DFT results

formula & symmetry & system & experiment & method & remark & result \\
\hline
ThIrAl & P-62m & - & - & r2SCAN & - & rigidity modulus 51.2 GPa; modulus of elasticity in tension 137 GPa; Poisson coefficient 0.34; theoretical density 12.1 g/cm3; hydrostatic bulk modulus 135 GPa; universal anisotropic index 0.20 \\
MgZr₃O & Pm-3m & - & - & r2SCAN & metallic, and in good metals electrons carry most of the heat & ratio of bulk modulus to shear modulus 5.06; v_l 5.22 km s⁻¹; v_t 2.06 km s⁻¹; mean acoustic wave velocity 2.34 km s⁻¹; Debye temperature (Θ_D) 264 K; κ_min 0.75 W/m-K \\
Ba2Ag2TeSeF2 & P4mm & - & - & r2SCAN & - & electron polaron coupling constant α 1.60; binding energy of the electron polaron 39 meV; e⁻ polaron eff. mass 0.43 mₑ; Fröhlich electron-phonon coupling parameter for holes 3.10; polaron binding energy for holes 80 meV \\
Ba₃Ti₂O₇ & Fmm2 & - & - & r2SCAN & - & formation energy per atom -3.33 eV atom⁻¹ \\
Pt₅InSi & P4/mmm & - & - & PBEsol with spin–orbit coupling & - & phonon energy at 50% accumulation of the 77 K electrical resistivity 9.9 meV \\
InGaSeS2 & Cmc21 & start: r²SCAN, carriers: holes & - & G₀W₀@r²SCAN, with spin-orbit coupling where it matters, averaged at 300 K, over all directions & - & G₀W₀ mean hole effective mass m_h* 0.96 mₑ \\
orthorhombic Rb₂PtS₂(001) on a triclinic HfZrO₄(001) [baddeleyite (001)] substrate & - & - & - & r²SCAN+rVV10 & - & work per unit area to separate the interface into two free surfaces 0.38 J/m²; minimum interfacial distance 2.86 Å; interface dipole -1.60 eV \\
Ca₂MgPt₄Ge₃ & P-4m2 & - & - & r2SCAN & - & unscreened intraband plasma energy 4.17 eV; smallest principal Drude plasma energy ħω_p 3.33 eV; lowest plasmon excitation energy 14.32 eV; LSPR quality factor −ε′/ε″ (λ = 633 nm) 0.77; solar absorptance of an opaque sample 38 %; daylight transmittance of a 10 nm film 43 % \\
YNbAsO & P4/nmm & - & - & r2SCAN & - & Y 4d PDOS at E_F (states/eV/Y atom) 0.060; Nb 4d PDOS at E_F (states/eV/Nb atom) 1.14; As 4s PDOS at E_F (states/eV/As atom) 0.021; As 4p PDOS at E_F (states/eV/As atom) 0.30; O 2p PDOS at E_F (states/eV/O atom) 0.042 \\
Ti₄N₅ & C2/m & - & - & r2SCAN & - & theoretical density 4.67 g/cm3; E_compound − E_competing phases 28 meV/atom; cohesive energy 6.48 eV atom⁻¹; density of states at the Fermi level 0.21 per eV per atom \\
CF5NS2 & P-1 & +2% biaxial strain in the (100) plane, other dimensions held & - & r²SCAN0 & - & calculated direct band gap 5.803 eV \\
CuGaCOCl4 & P-1 & - & - & r²SCAN+rVV10 & - & elastic constant C11 42.4 GPa; elastic constant C12 5.2 GPa; elastic constant C13 3.9 GPa; elastic constant C22 21.8 GPa; elastic constant C23 7.1 GPa; elastic constant C33 22.6 GPa \\
fcc Au(111) on a cubic GaP(111)B substrate & - & - & - & r²SCAN+rVV10 & - & minimum interfacial distance 2.37 Å; interface dipole -0.442 eV \\
Sc₂Fe₂Ga & Immm & - & - & r2SCAN & - & Drude plasma frequency 2.44 eV; Fermi velocity v_F (rms) 2.38 ×10⁵ m/s; bulk resistivity × electron mean free path 22.3 ×10⁻¹⁶ Ω m²; minimum plasma energy ħω_p 1.95 eV; largest principal plasma frequency 3.08 eV; product of bulk resistivity and mean free path (ρ_0λ) along the optimal axis 17.0 ×10⁻¹⁶ Ω m² \\
PdCuAu₂ & P4/mmm & - & - & r2SCAN & - & density of states at the Fermi level 0.27 per eV per atom \\
Ta₄GaSi & I422 & - & - & r2SCAN & - & theoretical density 13.88 g/cm3; E_compound − E_competing phases 25 meV/atom; cohesive energy 7.01 eV atom⁻¹; density of states at the Fermi level 0.48 per eV per atom \\
ErBiGeO5 & Pbca & - & - & r2SCAN & 4f levels left out & energy above the convex hull 0.0 meV/atom; theoretical density 7.92 g/cm3; formation enthalpy with spin-orbit coupling -2.373 eV atom⁻¹ \\
SrLa₈Co₄ & I4/m & - & - & r2SCAN & - & bandwidth of hyperbolic dispersion 0.00 eV; mean imaginary dielectric constant ε₂ due to interband transitions at wavelengths of 800 to 2500 nm 40 \\
Ba₃Ni₂O₆ & I4/mmm & - & - & Meep, on r²SCAN & - & extinction ratio of the wire grid at 365 nm 4.1 dB; TM transmittance of the wire-grid polarizer at 365 nm 74 % \\
YCuSnS₃ & P2₁/m & - & - & HSE06 & - & calculated minimum vertical gap between the valence and conduction bands 2.29 eV; calculated band gap with SOC 2.05 eV; calculated minimum vertical band gap in the presence of SOC 2.27 eV \\
T2-MgAl₂C₂ & - & - & - & full matrix elements in PBEsol, on HSE06's bands & - & full-matrix-element hole mobility 64 cm²/(V s) \\
Hf₃IrAu₂Al₃ & P-62m & under an applied pressure of 12 GPa & - & PBEsol & - & electronic DOS in a window of about ±0.2 eV centered on the Fermi energy 0.451 states/eV per atom \\
SrSiO3 & Pm-3m & -1.5% biaxial strain in the (001) plane & - & HSE06 & - & calculated bandgap 4.95 eV \\
Cd₄PbS₃Se₂ & Imm2 & - & - & r2SCAN & - & lowest ω_opt(Γ) (< 0 if imaginary) 23.16 1/cm \\
titanium oxydifluoride & C222₁ & calculated at 600 K & - & r²SCAN+rVV10 & - & frequency at which the normalised accumulated lattice thermal conductivity for 100 nm crystallites reaches 50% 88 1/cm; frequency at which the normalised accumulated lattice thermal conductivity for 100 nm crystallites reaches 90% 752 1/cm \\
Ag2(NO3)Br & Pnma & S on O's site, site 8d at 0.07 0.04 0.62, in equilibrium with the phases into which the crystal would decompose & - & r²SCAN with HSE06 band edges & further charges may be stable; By its imaginary polar vibration the perfect crystal would distort at 0 K, and these numbers are for the undistorted form & formation energy E_f of the defect with charge 0 for a Fermi level at the top of the valence band 7.19 eV \\
C₁₄H₁₁NO₃S & P-1 & - & - & r²SCAN+rVV10 & - & average C Bader charge 0.20 e; average H Bader charge 0.17 e; average O Bader charge -1.20 e; average N Bader charge -1.36 e; average S Bader charge 0.33 e \\
W₅Mo₄Re₃C₁₂ & P4/mmm & - & - & Meep, on r²SCAN & - & extinction ratio of the wire grid at 365 nm 41.6 dB; TM transmittance of the wire-grid polarizer at 365 nm 62 % \\
Cs2VBr5 & I4mm & - & - & r²SCAN+U+rVV10 & - & EFG V_zz (Cs) 3.32 ×10²¹ V/m²; asymmetry parameter of the electric field gradient at Cs 0.32; magnitude of the Cs quadrupole coupling constant 0.276 MHz; highest Cs NQR frequency 0.058 MHz; EFG V_zz (V) 8.43 ×10²¹ V/m²; asymmetry parameter of the electric field gradient at V 0.89 \\
Mg₄Mn₅Te₃O₁₈ & C2/c & - & - & r²SCAN+U & - & formation energy per atom -2.04 eV atom⁻¹ \\
LiSr₃Be₃(BO₃)₃F₄ & R3m & - & volume 11.13 Å³/atom (153 K, diffraction) & r2SCAN & - & atomic volume 11.4 Å³/atom \\
Ti₅C₄O & C2/m & - & - & r2SCAN & - & mean imaginary dielectric constant ε₂ due to interband transitions at wavelengths of 800 to 2500 nm 12 \\